Computed values

compound  symmetry  system  method  remark  result  measured
Al8P4As3Sb  #156  -  AM05  -  V/N 22 A^3/atom  -
TaW  #65  (010) surface  r2SCAN+rVV10  -  WF 5.0 eV  -
FeGaIrO6  #163  -  r2SCAN+U  -  avg. spin mag. moment per Fe integration sphere 4.00 μ_B; avg. spin mag. moment per Ir integration sphere 1.00 μ_B  -
BaPt6Ga4  #187  -  DFT (r2SCAN)  -  resistivity–mean free path product along the worst axis 17.4 ×10⁻¹⁶ Ω m²  -
Zr2Ti2C3  #12  (010) surface, slab thickness = 8.1 Å  vdW-DF3-opt1  -  WF 3.4 eV  -
Sr2CaCu  P4mm  -  DFT (r2SCAN)  -  formation energy 0.1 eV per atom  -
Bi2GeO5  #36  Pb_Bi, defect formation energy minimized over growth conditions  r2SCAN with HSE06 band edges  further charges may be stable  formation energy (charge +1, Fermi level at VBM) -0.01 eV; formation energy (charge -1, Fermi level at VBM) 2.32 eV  -
WSeS  #12  -  rev-vdW-DF2  -  harmonic mean of the directional hole effective masses 0.812 m_0; alloy formation enthalpy from the P63/mmc parent compounds WSe2 and WS2 0.514 meV atom⁻¹  -
HgF2  #225  -  hybrid DFT (HSE06)  -  V/N 14 A^3/atom  volume = 14.17 Å³/atom (diffraction)
Ir3AgCu4  #8  (001) in-plane biaxial strain of +0.5%  PET-OMAD-S (machine-learned potential)  -  energy relative to the unstrained structure 0.682 meV atom⁻¹; average in-plane stress (tensile positive) 1.611 GPa  -
ScMo5  #65  -  DFT (r2SCAN)  -  interband ε2 at 0.5 eV 67; interband ε2 at 0.75 eV 61; interband ε2 at 1 eV 49; interband ε2 at 1.25 eV 44; interband ε2 at 1.5 eV 44; interband ε2 at 2 eV 33  -
Mg2Hg2ZnTe5  #160  -  HLE17  -  harmonic mean of the directional hole effective masses 0.224 m_0  -
LiCu2P2  #139  -  DFT (r2SCAN)  metallic, and in good metals electrons carry most of the heat  κel at 300 K from the Wiedemann–Franz relation 73 W m-1 K-1; ratio of bulk modulus to shear modulus 2.45; longitudinal wave speed cL 5.78 km s⁻¹; speed of sound (transverse waves) 2.97 km s⁻¹; average sound velocity 3.33 km s⁻¹; Debye temperature 410 K; minimal lattice thermal conductivity (k_min) 1.1 W m-1 K-1  -
BaAu4SnSb2  P4/mmm  -  r2SCAN+rVV10  -  magnitude of the Sb quadrupole coupling constant 255 MHz; position of the highest-frequency peak in the antimony NQR spectrum 76.6 MHz  -
Sr2LaSbO6  #148  -  DFT (r2SCAN)  -  mean Sr Bader volume 17.4 Å^3; mean La Bader volume 18.1 Å^3; mean Sb Bader volume 8.9 Å^3; mean O Bader volume 15.1 Å^3  -
amorphous Ti0.6Sr0.4O1.6 on Si  -  -  DFT (r2SCAN)  a learned potential made the glass; this method failed its lab check  density of the insulating layer 3.803 g cm⁻³; optical dielectric constant of the insulator 3.716  -
C2H2F3KO4S  #14  (101) surface, outermost layer F (out of KHSF), subsurface C (out of COF), a half-occupied layer of F, OF (out of COF), H, C, 2 O, O, KHSF, KHS (out of KHSF) and O  r2SCAN+rVV10  -  filled surface-state level above Ev 0.23 eV; scalar surface stress ½ Tr f (positive if tensile) 0.1 N/m  -
V8Cr2Co  #12  -  DFT (r2SCAN)  -  unscreened Drude ħω_p 4.29 eV; minimum unscreened plasma energy over polarizations 3.96 eV; energy of the lowest plasmon mode 10.95 eV; plasmonic figure of merit −ε′/ε″ at 633 nm 0.17; solar absorptance αs (opaque) 34 %; visible light transmittance of a 10 nm film 16 %  -
CsK2Au3Bi2  R-3m  on the lattice of CsRb2Au3Bi2  hybrid DFT (HSE06)  -  calculated VBM–CBM gap 1.4 eV  -
AgZnCr4S8  #216  -  DFT (r2SCAN)  -  rms atomic displacement of silver per Cartesian direction at 298 K 0.105 Å; rms atomic displacement of zinc per Cartesian direction at 298 K 0.098 Å; rms atomic displacement of chromium per Cartesian direction at 298 K 0.087 Å; rms atomic displacement of sulfur per Cartesian direction at 298 K 0.088 Å  -
CuAuAl2Te4  #82  electron carriers  HSE06 with spin–orbit coupling  -  maximum PF/τ at 300 K 13 ×10¹⁰ W/(m K² s); maximum PF/τ at 600 K 43 ×10¹⁰ W/(m K² s); maximum PF/τ at 900 K 74 ×10¹⁰ W/(m K² s)  -
Na2BeSiO4  P21/c  O vacancy, site 4e at 0.06 0.24 0.38  r2SCAN with HSE06 band edges  further charges may be stable  emission linewidth at 300 K for electron capture by the +1 charge state 0.82 eV  -
C8H20Br2CoN4O4  #14  -  r2SCAN+rVV10  -  electron DOS effective mass 16 m_0; Nc at 300 K 1.6e+21 cm^-3; energy separation to the next conduction band of the same spin 1.32 eV; density-of-states mass md* for holes 20 m_0; valence-band effective DOS at 300 K 2.2e+21 cm^-3; separation of the two highest valence bands in the VBM spin channel 0.00 eV  -
SrPt3Ga2  #191  -  DFT (r2SCAN)  -  ρ 12.24 g cm⁻³; average nearest-neighbor distance 2.686 Å; unit-cell edge length a 5.664 Å; c-axis lattice parameter 3.964 Å; avg. NN distance at the Ga site (6 neighbors) 2.570 Å  -